## orthorhombic KP in P212121
r2SCAN+rVV10 results
rate of change of the band gap with pressure: 62.5 meV/GPa
theoretical volume deformation potential of the band gap aV: -1.42 eV
theoretical derivative of the smallest direct gap with respect to ln V: -1.42 eV
bulk modulus B: 22.8 GPa

## Ruddlesden-Popper Ba2SnO4 in I4/mmm
HSE06 results
cell volume per atom: 16 Å³ per atom
observed: volume 16.17 Å³/atom (diffraction)

## monoclinic GaSCl in P21/m
HSE06+BSE results
binding energy of the lowest Q = 0 exciton: 1.002 eV
photon energy of the first optically allowed exciton resonance: 3.556 eV
589 nm refractive index with excitonic contributions included: 2.097

## orthorhombic SrHfO3 in Cmcm, (001)-plane biaxial strain: +1.5%
GGA-PBEsol results
remark: without LO-TO splitting
ω_max(Γ): 729 1/cm